Computed values

1. Au1 Ga1 La4 O1 (Cmcm, orthorhombic): r2SCAN meta-GGA energy above the hull (EAH) 49 meV atom⁻¹, energy of cohesion 4.85 eV atom⁻¹, density of states at the Fermi level 0.26 per eV per atom, unrenormalized Sommerfeld coefficient γ0 4.34 mJ/(mol K²), crystallographic density Dx 7.26 g cm⁻³, DFT+SOC formation energy -1.315 eV atom⁻¹
2. La4 S1 Sn1 Te2 (Imma, orthorhombic): r2SCAN+rVV10 energy above the hull (EAH) 49 meV atom⁻¹, energy of cohesion 5.33 eV atom⁻¹, density of states at the Fermi level 0.45 per eV per atom, unrenormalized Sommerfeld coefficient γ0 8.48 mJ/(mol K²), crystallographic density Dx 6.21 g cm⁻³, DFT+SOC formation energy -1.770 eV atom⁻¹
3. Al1 Fe3 Ni6 (P21/m, monoclinic): r2SCAN meta-GGA energy above the hull (EAH) 30 meV atom⁻¹, energy of cohesion 4.75 eV atom⁻¹, density of states at the Fermi level 0.58 per eV per atom, unrenormalized Sommerfeld coefficient γ0 13.6 mJ/(mol K²), crystallographic density Dx 8.13 g cm⁻³
4. Cu1 La1 Si3 Sr1 (Fmmm, orthorhombic): r2SCAN meta-GGA energy above the hull (EAH) 10 meV atom⁻¹, energy of cohesion 4.61 eV atom⁻¹, density of states at the Fermi level 0.44 per eV per atom, unrenormalized Sommerfeld coefficient γ0 6.30 mJ/(mol K²), crystallographic density Dx 4.73 g cm⁻³
5. CuAgAl2Te4 (I-4): DFT (PBEsol) directionally averaged linear coefficient of thermal expansion (CTE) at 300 K 6.249 ppm/K, heat-capacity-weighted average of the mode Grüneisen parameters at 300 K 0.734, isobaric heat capacity Cp at T = 300 K 188.96 J/(mol K), entropy at 298.15 K 316.40 J/(mol K)
6. Cs4USe5 (I4): r2SCAN+rVV10 vibrational entropy at 50 K 123 J/(mol K), vibrational entropy at 100 K 250 J/(mol K), vibrational entropy at 200 K 407 J/(mol K), vibrational entropy at 298 K 503 J/(mol K), vibrational entropy at 600 K 676 J/(mol K), vibrational entropy at 1000 K 803 J/(mol K)
7. As2 Mo1 Ta1 (Imm2, orthorhombic): DFT (PBEsol) lowest q = 0 optical phonon frequency ν_opt (minus sign if imaginary) 126.3 cm⁻¹, directionally averaged linear coefficient of thermal expansion (CTE) at 300 K 6.178 ppm/K, heat-capacity-weighted average of the mode Grüneisen parameters at 300 K 1.537, isobaric heat capacity Cp at T = 300 K 94.08 J/(mol K), entropy at 298.15 K 119.20 J/(mol K)
8. NaCm2F8 (C2/m): r2SCAN meta-GGA energy above the hull (EAH) 0.0 meV atom⁻¹, energy of cohesion 5.11 eV atom⁻¹, density of states at the Fermi level 0.25 per eV per atom, unrenormalized Sommerfeld coefficient γ0 0.71 ×10⁻⁴ k_B/K per atom, crystallographic density Dx 7.32 g cm⁻³, total moment μ_tot 13 μB per formula unit
9. La3 Sn1 (Pm-3m, cubic): r2SCAN, harmonic, at constant volume Cv (r2SCAN, harmonic, T = 298 K) 98.8 J/(mol K)
10. ordered TiGe1.5Si0.5 (Pmma, orthorhombic): r2SCAN meta-GGA energy above the hull (EAH) 54 meV atom⁻¹, energy of cohesion 4.71 eV atom⁻¹, density of states at the Fermi level 0.24 per eV per atom, unrenormalized Sommerfeld coefficient γ0 1.74 mJ/(mol K²), crystallographic density Dx 6.06 g cm⁻³
11. B1 Br1 Cl4 La4 (C2/m, monoclinic): r2SCAN+rVV10 energy above the hull (EAH) 39 meV atom⁻¹, energy of cohesion 4.93 eV atom⁻¹, density of states at the Fermi level 0.46 per eV per atom, unrenormalized Sommerfeld coefficient γ0 10.9 mJ/(mol K²), crystallographic density Dx 4.36 g cm⁻³
12. LaTiGe3 (P63/mmc): r2SCAN meta-GGA Cv(50 K) 35.0 J/(mol K), Cv(100 K) 79.5 J/(mol K), Cv(200 K) 109.5 J/(mol K), Cv(298 K) 117.5 J/(mol K), Cv(600 K) 123.0 J/(mol K), Cv(1000 K) 124.0 J/(mol K)
13. spinel ZnMn2O4: r2SCAN, quasi-harmonic to first order, at constant pressure, with the electrons' part, if any constant-pressure heat capacity Cp at 300 K computed with the r2SCAN functional 135.1 J/(mol K)
14. PdAu2F8 (P21/c): r2SCAN meta-GGA vibrational entropy at 50 K 41 J/(mol K), vibrational entropy at 100 K 107 J/(mol K), vibrational entropy at 200 K 219 J/(mol K), vibrational entropy at 298 K 305 J/(mol K), vibrational entropy at 600 K 478 J/(mol K), vibrational entropy at 1000 K 615 J/(mol K)
15. Mg1 Mn1 Sc4 (F-43m, cubic), double counting: fixed, bands: r2scan, kelvin: 600: r2SCAN+DMFT at 600 K with a fixed double counting magnetic-ion character at the poorer band edge in DMFT, set to 0 if gapless or if a wide band determines the gap 0.00 %, electronic heat capacity coefficient by DMFT 18 mJ/(mol K²)
16. Cu2CdGeS4 (I-42m): DFT (PBEsol) lowest q = 0 optical phonon frequency ν_opt (minus sign if imaginary) 57.07 cm⁻¹, directionally averaged linear coefficient of thermal expansion (CTE) at 300 K 7.324 ppm/K, heat-capacity-weighted average of the mode Grüneisen parameters at 300 K 0.893, isobaric heat capacity Cp at T = 300 K 182.32 J/(mol K), entropy at 298.15 K 255.60 J/(mol K)
17. MgSi3C2N2 (Pmn21): r2SCAN, harmonic upper-to-lower edge frequency ratio of the lowest phonon band gap (r2SCAN, 1 if no gap) 1.01, vibrational zero-point energy at the r²SCAN level 104.4 meV atom⁻¹, r2SCAN vibrational entropy at 298 K 76.8 J/(mol K)
18. Mg4CoIn (Immm): r2SCAN meta-GGA energy above the hull (EAH) 58 meV atom⁻¹, energy of cohesion 2.34 eV atom⁻¹, density of states at the Fermi level 0.22 per eV per atom, unrenormalized Sommerfeld coefficient γ0 3.12 mJ/(mol K²), crystallographic density Dx 3.69 g cm⁻³
19. Sc5CoGa4 (P4/mmm), (110) surface, 6.8 Å film: PBEsol+DMFT electronic specific-heat coefficient γ 27.02 mJ/(mol K²)
20. double perovskite Sr2NiMoO6 (I4/m, tetragonal): r2SCAN+U vibrational entropy at 50 K 17 J/(mol K), vibrational entropy at 100 K 61 J/(mol K), vibrational entropy at 200 K 151 J/(mol K), vibrational entropy at 298 K 224 J/(mol K), vibrational entropy at 600 K 377 J/(mol K), vibrational entropy at 1000 K 499 J/(mol K); vs measured: standard entropy = 231.3 J/(mol K) (298.15 K, relaxation and adiabatic calorimetry)
21. Al9 Rh3 Sc2 (C2/c, monoclinic): r2SCAN meta-GGA energy above the hull (EAH) 0.0 meV atom⁻¹, energy of cohesion 4.91 eV atom⁻¹, density of states at the Fermi level 0.34 per eV per atom, unrenormalized Sommerfeld coefficient γ0 11.2 mJ/(mol K²), crystallographic density Dx 4.82 g cm⁻³
22. Ni1 Pd5 (Cmmm, orthorhombic): PBEsol+DMFT electronic specific-heat coefficient γ 30.870 mJ/(mol K²)
23. amorphous Ge6Te83Se11: r2SCAN+rVV10 (remark: a learned potential made the glass) S_vib at T = 300 K 6.06 k_B per atom, ZPVE 17.7 meV atom⁻¹
24. C2 In1 Nb4 Ni1 (P-6m2, hexagonal): r2SCAN meta-GGA energy above the hull (EAH) 92 meV atom⁻¹, energy of cohesion 6.43 eV atom⁻¹, density of states at the Fermi level 0.49 per eV per atom, unrenormalized Sommerfeld coefficient γ0 9.28 mJ/(mol K²), crystallographic density Dx 8.11 g cm⁻³
25. GaAlSb2 (R3m): PET-OMAD-S (machine-learned potential) lowest q = 0 optical phonon frequency ν_opt (minus sign if imaginary) 46.29 cm⁻¹, directionally averaged linear coefficient of thermal expansion (CTE) at 300 K 6.134 ppm/K, α⊥c(300 K) 6.976 ppm/K, linear thermal expansion coefficient parallel to the c axis at 300 K 4.451 ppm/K, heat-capacity-weighted average of the mode Grüneisen parameters at 300 K 0.661, isobaric heat capacity Cp at T = 300 K 93.56 J/(mol K)
26. Al3 Ir2 Ru1 Sc3 (P-62m, hexagonal): PBEsol+DMFT electronic specific-heat coefficient γ 21.240 mJ/(mol K²)
27. Ni2 Si3 V1 (P-4m2, tetragonal): PBEsol+DMFT electronic specific-heat coefficient γ 13.872 mJ/(mol K²)
28. As4 Ba1 Cu2 (Fddd, orthorhombic): r2SCAN meta-GGA energy above the hull (EAH) 0.0 meV atom⁻¹, energy of cohesion 3.51 eV atom⁻¹, density of states at the Fermi level 0.24 per eV per atom, unrenormalized Sommerfeld coefficient γ0 3.92 mJ/(mol K²), crystallographic density Dx 6.01 g cm⁻³
29. Am1 In2 Te4 (Cccm, orthorhombic): r2SCAN+rVV10 energy above the hull (EAH) 19 meV atom⁻¹, energy of cohesion 3.34 eV atom⁻¹, density of states at the Fermi level 0.08 per eV per atom, unrenormalized Sommerfeld coefficient γ0 1.26 mJ/(mol K²), crystallographic density Dx 6.81 g cm⁻³, DFT+SOC formation energy -0.749 eV atom⁻¹
30. GdPd2In (Fm-3m), (110) surface, 7.1 Å film: PBEsol+DMFT electronic specific-heat coefficient γ 5.264 mJ/(mol K²)
31. Cr1 Mo5 (Cmmm, orthorhombic): r2SCAN meta-GGA energy above the hull (EAH) 86 meV atom⁻¹, energy of cohesion 5.19 eV atom⁻¹, density of states at the Fermi level 0.45 per eV per atom, unrenormalized Sommerfeld coefficient γ0 6.42 mJ/(mol K²), crystallographic density Dx 9.74 g cm⁻³
32. O1 Zr3 (R-3c, rhombohedral): r2SCAN meta-GGA Cv(50 K) 18.0 J/(mol K), Cv(100 K) 49.6 J/(mol K), Cv(200 K) 78.4 J/(mol K), Cv(298 K) 88.4 J/(mol K), Cv(600 K) 96.8 J/(mol K), Cv(1000 K) 98.8 J/(mol K)